Calculations on monoclinic C8H7NO3 (Pc, monoclinic) with r2SCAN+rVV10 shifted to the HSE06 gap yield a refractive index extrapolated to infinite wavelength of 1.83, an electronic dielectric constant of 3.35, a n at 589 nm of 1.90, a birefringence Δn at long wavelengths of 0.442, a double refraction for 589 nm light of 0.536 and an Abbe number of 15.
With r²SCAN, we obtain for orthorhombic FeAl6 (Cmcm, orthorhombic) an unscreened Drude plasma energy of 3.26 eV, a minimum Drude plasma frequency over polarization directions of 1.89 eV, a lowest plasmon energy ħω_pl of 17.56 eV, a solar absorptance of an opaque sample of 37 %, a visible light transmittance of a 10 nm film of 10 % and a hyperbolic bandwidth of 0.00 eV.
Calculations on orthorhombic CuInTiSe3 (Cmcm, orthorhombic) with r²SCAN yield a G-modulus of 22.9 GPa, an E-modulus of 57.4 GPa, a Poisson ratio (ν) of 0.25, a ρ of 5.93 g/cm3, a bulk modulus B of 35.6 GPa and an AU of 1.7.
Calculations on TlCdBiCl6 (P312) with HSE06 yield a computed band gap of 4.5 eV.
With r²SCAN, we obtain for cubic YMgAgCd (F-43m, cubic) a ħω_p of 5.04 eV, a square root of the mean-square Fermi velocity of 6.87 ×10⁵ m/s and a resistivity–mean free path product (ρλ) of 14.0 ×10⁻¹⁶ Ω m².
Calculations on cubic NbC(100)/cubic TaC(100) with r2SCAN+rVV10 yield an interface separation energy of 3.77 J m-2, a closest atomic contact across the interface of 2.23 Å and a Φ(NbC) − Φ(TaC) of 0.0890 eV.
With r2SCAN with spin–orbit coupling, we obtain for conduction-band electrons in orthorhombic tungsten(IV) telluride (remark: The undoped crystal's own electrons and holes change the coefficient by 10 μV/K or more up to 10²⁰ per cm³ at 300 K, up to 10²⁰ at 600 K and up to 10²¹ at 900 K, and the second set's often at heavier doping and lower temperature too. Those values hang on the overlap, and on giving electrons and holes the same relaxation time. r2SCAN can close a real gap. HSE06 gives these bands no gap) a S at carrier concentration 1e+18 cm⁻³ and T = 900 K of -31 μV K⁻¹, a S at carrier concentration 1e+19 cm⁻³ and T = 900 K of -33 μV K⁻¹, a S at carrier concentration 1e+20 cm⁻³ and T = 900 K of -47 μV K⁻¹ and a S at carrier concentration 1e+21 cm⁻³ and T = 900 K of -74 μV K⁻¹.
Calculations on the (112) tetragonal BaPd2PbAs surface (P4/nmm, tetragonal) (slab: large) with RPBE yield a C adsorption energy (RPBE) of 3.30 eV, an O adsorption energy (RPBE) of 0.60 eV and a carbon adsorption energy minus oxygen adsorption energy calculated with the RPBE functional of 2.697 eV.
With r²SCAN, we obtain for orthorhombic BaMgAg2Ga (Imm2, orthorhombic) an intensity reflection coefficient at 450 nm of 56 %, an intensity reflection coefficient at 550 nm of 59 %, an intensity reflection coefficient at 633 nm of 68 % and an intensity reflection coefficient at 650 nm of 69 %.
With r2SCAN+rVV10 and r2SCAN, we obtain for orthorhombic SrLa2Te4 (Cmcm, orthorhombic) a strongest IR peak position of 119 cm⁻¹, an integrated molar absorption coefficient of the strongest IR band of 599 km/mol, a total IR intensity of 1664 km/mol and a largest ωLO among the polar modes of 173 cm⁻¹.
With r²SCAN, we obtain for Ba3PbO4 (Amm2) a median optical excitation energy of 6.951 eV.
With PBEsol, we obtain for monoclinic Mo3WO12 (Pm, monoclinic) (remark: doubtful) an ε∞ (isotropic average) of 6.036 and a static refractive index n(0) averaged over directions of 2.457.
With r²SCAN, we obtain for monoclinic Ca2LaPd2 (P2_1/m, monoclinic) a L* (CIELAB colour) of 75, a CIELAB a* of 0.00, a b* coordinate in CIELAB colour space of 10 and a C* of 10.
Calculations on monoclinic Ca8Pt2Sb (C2/m, monoclinic) with r²SCAN yield a real part of the dielectric constant at a wavelength of 633 nm of -4.8 and an imaginary permittivity ε″ at 633 nm of 10.
With r2SCAN+rVV10, we obtain for orthorhombic RbPbBi (Imm2, orthorhombic) an electron occupation of the 6s subshell per bismuth atom of 1.8, a Bi 6s-band center vs. EF (occupied states) of -10.53 eV, an electron occupation of the 6p subshell per bismuth atom of 3.5 and a Bi 6p-band center vs. EF (occupied states) of -2.04 eV.
Calculations on trigonal CuZnSe2 (P3m1, trigonal) with r²SCAN yield a volume per atom of 21 A^3/atom.
With harmonic phonons (r2SCAN, with PBEsol+U's Born charges), we obtain for cubic perovskite strontium manganese trioxide a minimum optical phonon frequency at q = 0 (r2SCAN, imaginary given as negative) of 176 cm⁻¹, a frequency of the top phonon branch at Γ at the r2SCAN level, ignoring LO-TO splitting of 503 cm⁻¹, an ω_min at cell-doubling q-points (r2SCAN, negative if imaginary) of 63 cm⁻¹, a largest imaginary phonon frequency (r2SCAN, given as negative, 0 if none) of 0 cm⁻¹, a highest phonon frequency calculated with r2SCAN of 800 cm⁻¹ and a first moment of the normalized r2SCAN phonon density of states of 329 cm⁻¹. Measurements on it find a highest zone-centre phonon of 508 cm⁻¹ (polycrystal, 95.8% dense, 80 K, Raman).
With a learned potential, we obtain for amorphous Al0.65Si0.23La0.12O1.615 a mass density of 3.274 g/cm3, a total atomic number density of 77.550 atoms/nm³ and an average cation coordination of 4.618.
With r2SCAN+SOC, we obtain for aluminum substituting for germanium (AlGe) (next to 4 Mo and 2 Ni) in orthorhombic Ni2MoGe3 (Pmc2_1, orthorhombic) (1/12 substitution) a N(E) within ~0.4 eV of EF of 0.312 states/eV per atom.
Calculations on tetragonal ScAu4Zn3 (P4/mmm, tetragonal) with r²SCAN yield a bulk modulus B0 of 124 GPa.
With r²SCAN, we obtain for triclinic Co13Ni2 (P-1, triclinic) a spontaneous magnetization of 1.88 T and a spin polarization at EF of -70 %.
With r²SCAN, we obtain for the (311) surface of R-Nb2O5 (C2/m) (ending in half a plane of O over half a plane of Nb, half a plane of O and O) an average surface stress (fxx + fyy)/2 (positive in tension) of -1.0 N/m.
Calculations on Y5MgPd6 (Immm) with r²SCAN yield an unscreened Drude plasma energy of 4.64 eV, a minimum Drude plasma frequency over polarization directions of 4.31 eV, a lowest plasmon energy ħω_pl of 11.29 eV, a negative of the ratio of the real to the imaginary part of the permittivity at 633 nm of 1.2, a solar absorptance of an opaque sample of 35 % and a visible light transmittance of a 10 nm film of 54 %.
With PBEsol+D3(BJ)+U, we obtain for ZnSnTeO6 (P312) an ε∞ (isotropic average) of 4.230, a static refractive index n(0) averaged over directions of 2.057 and a birefringence Δn (ne − no) of -0.130.